First-principles data

crystal; space group; case; theory; heat of formation [eV/atom]; experiment
Na2AgAuSe2; P-6m2; -; HSE; -0.65; -
As₂EuMgZn; #156; -; r²SCAN; -0.99; -
PtC₂N₂H₈Cl₂; #2; -; r2SCAN+rVV10; -0.41; -
copper germanium telluride (Cu₂GeTe₃); #36; -; GGA-PBEsol; -0.04; Cu2GeTe3 (phase not stated): formation enthalpy -92 kJ/mol, or -0.159 eV/atom (298 K, EMF)
CoNi5Rh2; I4/mmm; -; r²SCAN; 0.03; -
monoclinic dicopper tin trisulfide; -; -; r2SCAN+rVV10, corrected for spin-orbit coupling; -0.42; formation enthalpy -264 kJ/mol (from its formation enthalpy from sulphides)
Cu₂Mg₃; #164; -; r²SCAN; 0.00; -
CrFeO₄Zn spinel; #74; -; r2SCAN+U; -1.98; -
Y2Fe4Si3Ge; Amm2; -; GAM; -0.32; -
I₂S₃Tl₈; #12; -; r2SCAN+rVV10; -0.44; -
CoMgZr; #63; -; r²SCAN; -0.13; -
Mn₀.₂₅Hf₀.₇₅CoGe; #62; disordered solid solution; r²SCAN; -0.51; -
GaN₅Sc₄; #87; -; SevenNet-l3i5 (machine-learned potential); -1.56; -
AuPSn₃; #11; -; r2SCAN+rVV10; 0.00; -
GeHfPd; #186; -; r²SCAN; -0.78; -
CuSr₂Zn; #160; -; r2SCAN+rVV10; -0.13; -
Bi₃In₁₃; #38; -; r²SCAN; 0.03; -
Ir₃K₂O₉; #197; -; r²SCAN; -1.10; -
Na₂S₄SnZn; #7; no spin; r2SCAN+rVV10; -0.98; -
AlAu₃Ca₂Ga₄; #115; -; r²SCAN; -0.59; -
MgTiZr₂; #123; -; r²SCAN; -0.01; -
Ba₂InO₆Pu; #87; -; r2SCAN+U; -2.91; -
Hf2Se3S; Pmn21; -; r2SCAN+rVV10; -1.60; -
uranium mononitride (UN); #225; -; r2SCAN+rVV10; -1.55; formation enthalpy -294.6 kJ/mol (298 K)